First-principles data

crystal  space group  case  method  remark  result  experiment
Hf4In2BN  P-3m1  Zn substituting for In, 1 in 8  r²SCAN  -  lattice constant a 3.337 Å; c-axis length 14.67 Å; avg. dopant–NN distance (12 neighbors) 3.202 Å; relative change in volume per atom -0.851 %  -
hafnium indium carbide MAX phase  -  under 8 GPa pressure  r²SCAN  -  lattice constant a 3.259 Å; c-axis length 14.53 Å; D_calc 12.02 g/cm³; avg. NN distance r_NN 2.446 Å; distance from hafnium to the closest atom in its first coordination shell 2.240 Å; maximum distance from Hf to its first-shell neighbors 2.240 Å  Hf2InC (MAX phase, P63/mmc) at ambient pressure: a = 3.3, c = 14.73 Å; Hf2InC (P63/mmc) at ambient pressure: density = 11.57 g/cm³ (theoretical density from lattice parameters)
bismuthinite (bismuth sulfide)  -  -  BLYP  it relaxed far from the starting structure  lattice constant a 14.110 Å; b 4.114 Å; c-axis length 11.286 Å  a = 11.345, b = 3.994, c = 11.193 Å (diffraction, on the paper's own axes)
HgSnAs2  Fdd2  -  GGA-PBEsol  -  lattice constant a 8.654 Å; b 8.659 Å; c-axis length 12.06 Å; D_calc 6.898 g/cm³; avg. NN distance r_NN 2.636 Å  -
GeSi5  Imm2, #44  -0.75% uniaxial strain parallel to [010]  r²SCAN  -  lattice constant a 3.873 Å; b 11.52 Å; c-axis length 5.485 Å; D_calc 2.890 g/cm³; avg. NN distance r_NN 2.354 Å; distance from germanium to the closest atom in its first coordination shell 2.391 Å  -
Bi2Ge3O9  P63/m  -  r2SCAN0  -  lattice constant a 6.992 Å; c-axis length 9.822 Å  a = 7.006, c = 9.786 Å (diffraction)
InCdIr4Sr4Si2  I4mm, #107  -  r²SCAN  -  lattice constant a 6.163 Å; c-axis length 15.44 Å; D_calc 7.945 g/cm³; avg. NN distance r_NN 2.705 Å  -
ordered In0.25Al0.75As0.25Sb0.75  Pmm2, #25  -  r²SCAN  -  lattice constant a 4.347 Å; b 4.347 Å; c-axis length 12.29 Å; D_calc 4.546 g/cm³; avg. NN distance r_NN 2.632 Å  -
Ga2Al2NP3  C2  -  HSE06  -  lattice constant a 11.55 Å; b 5.210 Å; c-axis length 5.218 Å; D_calc 3.557 g/cm³; avg. NN distance r_NN 2.110 Å; cell angle beta (conventional cell) 116.7 degrees  -
VTa4N5  P-6m2, #187  vanadium-site bismuth, 1/4 substitution  r²SCAN  -  lattice constant a 2.937 Å; c-axis length 14.36 Å; avg. dopant–NN distance (6 neighbors) 2.346 Å; relative change in volume per atom 3.439 %  -
chalcopyrite ZnGeP2  I-42d  -  revTPSS  -  lattice constant a 5.455 Å; c-axis length 10.736 Å  a = 5.46, c = 10.71 Å (chalcopyrite, 298 K)
Ni4PdCo2Pt  Pmmm, #47  -  GGA-PBEsol  -  lattice constant a 3.587 Å; b 3.608 Å; c-axis length 7.179 Å; D_calc 11.69 g/cm³; avg. NN distance r_NN 2.537 Å; distance from nickel to the closest atom in its first coordination shell 2.536 Å  -
C6H7FO3  P1, #1  under 2 GPa pressure  HSE06+D3  -  lattice constant a 4.978 Å; b 5.058 Å; c-axis length 5.890 Å; D_calc 1.899 g/cm³; avg. NN distance r_NN 1.162 Å; distance from carbon to the closest atom in its first coordination shell 1.083 Å  C6H7FO3 (P1): a = 5.172, b = 5.281, c = 6.082 Å (150 K, X-ray diffraction, on the paper's own axes)
Cu3NiCo  Imm2, #44  -  GGA-PBEsol  -  lattice constant a 2.456 Å; b 3.605 Å; c-axis length 12.37 Å; D_calc 9.350 g/cm³; avg. NN distance r_NN 2.441 Å; distance from cobalt to the closest atom in its first coordination shell 2.418 Å  -
CrLiCs2H6  P-3m1, #164  spin polarization neglected  r²SCAN  -  lattice constant a 6.262 Å; c-axis length 4.934 Å; D_calc 3.279 g/cm³; avg. NN distance r_NN 2.037 Å  -
ordered Zr2.5Ti1.5CoAg3  I4mm, #107  under 5 GPa pressure  GGA-PBEsol  -  lattice constant a 4.057 Å; c-axis length 32.09 Å; D_calc 8.583 g/cm³; avg. NN distance r_NN 2.762 Å; distance from cobalt to the closest atom in its first coordination shell 2.556 Å; maximum distance from Co to its first-shell neighbors 2.869 Å  -
Co4Nb2O9  P-3c1  -  B3LYP  -  lattice constant a 5.216 Å; c-axis length 14.263 Å  a = 5.174, c = 14.146 Å (297 K, diffraction)
InPd3Mg4  P4/mmm, #123  -  r²SCAN  -  lattice constant a 4.481 Å; c-axis length 6.796 Å; D_calc 6.466 g/cm³; avg. NN distance r_NN 2.770 Å; distance from magnesium to the closest atom in its first coordination shell 2.726 Å; maximum distance from Mg to its first-shell neighbors 3.168 Å  -
CuCsC2  P42/mmc, #131  +1.5% uniaxial strain parallel to [110]  r²SCAN  -  lattice constant a 4.908 Å; c-axis length 9.301 Å; D_calc 3.270 g/cm³; avg. NN distance r_NN 1.938 Å; distance from cesium to the closest atom in its first coordination shell 3.426 Å; maximum distance from Cs to its first-shell neighbors 3.449 Å  unstrained CuCsC2 (P42/mmc): a = 4.941 Å (X-ray powder diffraction)
ordered ZnSn0.5Si0.5Sb0.5P1.5  P1, #1  -  r²SCAN  -  lattice constant a 5.671 Å; b 5.692 Å; c-axis length 6.868 Å; D_calc 4.512 g/cm³; avg. NN distance r_NN 2.366 Å  -
ThCr2Si2-type Ru2BaAs2  -  -  GGA-PBEsol  -  lattice constant a 4.145 Å; c-axis length 12.05 Å; D_calc 7.846 g/cm³; avg. NN distance r_NN 2.615 Å  a = 4.152, c = 12.25 Å (ThCr2Si2-type tetragonal, 300 K, powder XRD)
Co2YLa  Amm2, #38  -  GGA-PBEsol  -  lattice constant a 3.858 Å; b 3.985 Å; c-axis length 10.47 Å  -
Cd4SnSe5  I4/mmm  +1% uniaxial strain along [110]  r²SCAN  -  lattice constant a 4.080 Å; c-axis length 28.68 Å; D_calc 6.703 g/cm³; avg. NN distance r_NN 2.824 Å; distance from tin to the closest atom in its first coordination shell 2.866 Å; maximum distance from Sn to its first-shell neighbors 2.933 Å  -
CsDyCdSe3  Cmcm  -  GGA-PBE  -  lattice constant a 4.301 Å; b 16.368 Å; c-axis length 11.188 Å  a = 4.242, b = 15.827, c = 11.083 Å (153 K, diffraction, on the paper's own axes)
VKCl6  F-43m, #216  -  HSE06  -  lattice constant a 9.907 Å; D_calc 2.068 g/cm³; avg. NN distance r_NN 2.405 Å; shortest nearest-neighbor distance 2.247 Å  -
Sn2Ga2Au5  P-1, #2  -  r²SCAN  -  lattice constant a 3.861 Å; b 6.924 Å; c-axis length 7.304 Å; D_calc 12.47 g/cm³; avg. NN distance r_NN 2.654 Å; average bond length from Sn to its 7 closest atoms 2.917 Å  -
Hf2Zr2NbN5  C2  W substituting for Zr (site 1 of 2), 1 in 6  r²SCAN  -  lattice constant a 5.518 Å; b 16.03 Å; c-axis length 3.189 Å; avg. dopant–NN distance (6 neighbors) 2.252 Å; relative change in volume per atom -1.069 %  -
FeMnGe  Pmmn, #59  -  r²SCAN  -  lattice constant a 3.139 Å; b 3.883 Å; c-axis length 6.583 Å  -
L21 GaVCo2  -  -  rVV10  -  lattice constant a 5.788 Å  a = 5.786 Å (L2_1)
ordered Hg0.4Zn0.6S0.8Se0.2  Cm, #8  sulfur-site chlorine (site 3 of 4), 1/20 substitution  r²SCAN  -  lattice constant a 13.30 Å; b 3.968 Å; c-axis length 9.882 Å; avg. dopant–NN distance (4 neighbors) 2.744 Å; relative change in volume per atom 1.251 %  -
Pd2Nb  Immm, #71  niobium-site zirconium, 1/9 substitution  r²SCAN  -  lattice constant a 2.854 Å; b 3.911 Å; c-axis length 8.452 Å; avg. dopant–NN distance (12 neighbors) 2.839 Å; relative change in volume per atom 0.954 %  -
Cd3Hg2S4Te  Imm2  -  HSE06  -  lattice constant a 4.280 Å; b 4.285 Å; c-axis length 29.91 Å; D_calc 6.020 g/cm³; avg. NN distance r_NN 2.589 Å; shortest nearest-neighbor distance 2.561 Å  -